Computed values

Crystal, Symmetry, System, Functional, Remark, Result, measured
iron monoboride, Cmcm, -, r²SCAN, -, net magnetic moment 1.0 μB per atom, "FeB (Pnma): saturation moment per atom 0.549 μB (powder, magnetometry)"
Ba₄PI₅, C2/m, -, PET-OMAD-S (machine-learned potential), without LO-TO splitting, highest zone-center phonon frequency 192 cm⁻¹, -
AlVO4, P-1, "interstitial Al, in the growth that favours it most", r2SCAN with HSE06 band edges, -, formation energy with Fermi level at valence band top (charge +3) -4.84 eV; formation energy with Fermi level at valence band top (charge +2) -3.09 eV; formation energy with Fermi level at valence band top (charge +1) 0.04 eV; formation energy with Fermi level at valence band top (charge 0) 3.54 eV, -
ScV₂Ge, P4/mmm, -, r²SCAN, -, volume 17 Å³ per atom, -
Al4B6O15, R3, interstitial H, HSE, -, transition level above valence band (+1/-1) 3.96 eV; transition level below conduction band (+1/-1) 3.81 eV, -
SrMg₂Pt, Cmcm, -, PET-OMat-S (machine-learned potential), -, lowest optical phonon at the zone centre (negative if imaginary) 52.45 cm⁻¹, -
C8H24FeGe4N2S10, I-4, -, r2SCAN+rVV10 shifted to the HSE06 gap, -, refractive index at 589 nm (across c) 2.01; refractive index at 589 nm (along c) 1.97, -
Cd₄TeSe₃, P4̄3m, -, B3LYP, -, calculated least direct gap 1.44 eV; calculated band gap with spin-orbit coupling 1.24 eV; density 5.29 g/cm³; energy above competing phases 12 meV/atom, -
YZr₅N₆, C2/m, -, r²SCAN, -, permittivity at 633 nm (ε1) -11; permittivity at 633 nm (ε2) 1.2, -
Pd₇AgSb₂, I4/mmm, -, r²SCAN, -, nearest neighbours (Pd–Sb) 2.63 Å; nearest neighbours (Pd–Ag) 2.83 Å; nearest neighbours (Pd–Pd) 2.83 Å, -
amorphous Y2O3, -, "Au on Y's site, mean over sites", HSE, this method failed its lab check; a learned potential made the glass; only 3 of 6 sites gave a value, effective correlation energy U (charge 0) 1.63 eV, -
botallackite (copper oxychloride), -, -, r2SCAN+rVV10 and HSE06, -, strongest infrared line 3501 cm-1; strongest infrared line's intensity 2049 km/mol; total infrared intensity 5139 km/mol; highest polar longitudinal frequency 3643 cm-1, -
strontium sulfide, Pm3̄m, mobile holes (h⁺), HSE06 + spin-orbit coupling, -, Seebeck coefficient at 900 K (doping 1e+18 per cm³) 687 μV/K; Seebeck coefficient at 900 K (doping 1e+19 per cm³) 489 μV/K; Seebeck coefficient at 900 K (doping 1e+20 per cm³) 295 μV/K; Seebeck coefficient at 900 K (doping 1e+21 per cm³) 136 μV/K, -
SrPtSi, P2₁3, negative charge carriers (e⁻), HSE06 + spin-orbit coupling, -, Seebeck coefficient at 900 K (doping 1e+18 per cm³) 20 μV/K; Seebeck coefficient at 900 K (doping 1e+19 per cm³) 20 μV/K; Seebeck coefficient at 900 K (doping 1e+20 per cm³) 19 μV/K; Seebeck coefficient at 900 K (doping 1e+21 per cm³) 18 μV/K, -
VGaO₂, R3̄m, -, GGA-PBEsol, -, density of states within about 0.2 eV of the Fermi level 0.626 states/eV per atom; mean Fermi velocity 3.109 10⁵ m/s, -
LaAuSnS, R3̄m, -, r2SCAN+rVV10, -, elastic constant (C11) 101 GPa; elastic constant (C12) 82.2 GPa; elastic constant (C13) 37.3 GPa; elastic constant (C33) 104 GPa; elastic constant (C14) -0.1 GPa, -
BaCdAsF, P4/nmm, -, DFT-LDA, doubtful: it includes the strain energy of another functional's geometry, formation energy -2.0 eV per atom, -
americium sesquioxide, P3̄m1, -, r²SCAN, -, largest spin moment within a sphere 5.37 μB, -
TiFe₄Zn, F4̄3m, -0.8% biaxial strain in the (110) plane, GGA-PBEsol, doubtful, volume 12 Å³ per atom, -
L21 Rh₂MnSb, -, -, r²SCAN, -, "electrons per atom (filled shells, Sb 5p) 3.4; band centre from the Fermi level (filled shells, Sb 5p) -5.39 eV", -
FeNi₁₄P, P4/mmm, -, r²SCAN, -, mean Bader basin volume (Fe) 9.9 Å³; mean Bader basin volume (Ni) 10.4 Å³; mean Bader basin volume (P) 12.9 Å³, -
Ca2Sc3Sn4, P21/c, -, r²SCAN, -, magnetisation 0.046 T; spin polarisation at Fermi level 34 %, -
Rb2TeO4, C2/m, -, r2SCAN + spin-orbit coupling, -, valence spin splitting 0.00 meV; valence spin splitting coefficient α 0.00 eV Å; conduction spin splitting 0.00 meV; conduction spin splitting coefficient α 0.00 eV Å, -
La₆US₁₂, R3̄, -, r2SCAN+rVV10, -, energy above hull 77 meV/atom; cohesive energy 5.85 eV/atom; density 4.66 g/cm³; formation energy with spin-orbit coupling -2.269 eV/atom, -